Calculations on TlPbBr2Cl (Cmcm) with HSE06 hybrid DFT yield a calculated E_gap of 3.4 eV. Calculations on Cs4ZrTe4 (P4_2/nmc) with r2SCAN+rVV10 yield a Cs-site V_zz of 2.96 ×10²¹ V/m², an EFG asymmetry parameter η at the Cs site of 0.98, an absolute value of the nuclear quadrupole coupling constant of cesium of 0.246 MHz, a position of the highest-frequency peak in the cesium NQR spectrum of 0.047 MHz, a Zr-site V_zz of 1.77 ×10²¹ V/m² and an EFG asymmetry parameter η at the Zr site of 0.00. Calculations on Ca3OsO6 (P2_1/c) with r2SCAN meta-GGA yield an energy above the ground-state hull of 0.0 meV per atom, an energy of cohesion of 5.65 eV per atom, a D_calc of 5.30 g/cc and a formation energy with SOC of -2.512 eV per atom. With r2SCAN meta-GGA, we obtain for SrPbGeSe4 (Ama2) (shear strain of +3.6% between the [100] and [010] directions) a median energy of optical transitions of 4.620 eV, a strain-induced change in total energy of 1.298 meV per atom and a shear stress of 0.406 GPa. Calculations on ytterbium orthoaluminate perovskite with r2SCAN meta-GGA yield a single-crystal elastic constant C44 of 148 GPa, a single-crystal elastic constant C55 of 107 GPa and a single-crystal elastic constant C66 of 170 GPa. With r2SCAN+U, we obtain for Pu3Cl3F5 (P-62m) a ρλ product along the least favorable axis of 996 ×10⁻¹⁶ Ω m² and a transport spin polarisation of 100 %. In experiments on NaClO3 (P213), the volume is 14.05 Å³/atom (diffraction). With B3LYP, we obtain for cubic sodium chlorate a cell volume per atom of 15 Å³/atom. With r2SCAN+rVV10 with HSE06 band edges, we obtain for the Sb2S3 (100) (Pnma)/SiGe (110) (F-43m) heterojunction a band offset VBM(Sb2S3) − VBM(SiGe) of -1.28 eV and a band offset CBM(Sb2S3) − CBM(SiGe) of -0.50 eV. Calculations on Hf substituting for W in Ta3W (P4/mmm) (1 in 8) with rVV10 yield a near-Fermi-level density of states (DOS, window half-width ≈ 0.4 eV) of 1.121 states/eV per atom. With r2SCAN+rVV10, we obtain for P4/mbm Hf3Si2(110) on P2/c ZnWO4(110) a shortest interfacial contact distance of 2.04 Å and a dipole-induced potential shift at the interface of -1.55 eV. With r2SCAN meta-GGA, we obtain for Ca2Rh4SbAs3 (P-4m2) an As 4s PDOS per atom integrated over occupied states of 1.7, an occupied As 4s band center relative to the Fermi level of -12.01 eV, an As 4p PDOS per atom integrated over occupied states of 3.7 and an occupied As 4p band center relative to the Fermi level of -4.39 eV. With r2SCAN meta-GGA, we obtain for Nb2VSi6 (C222) a real dielectric function ε_1(633 nm) of 21 and an ε″(633 nm) of 22.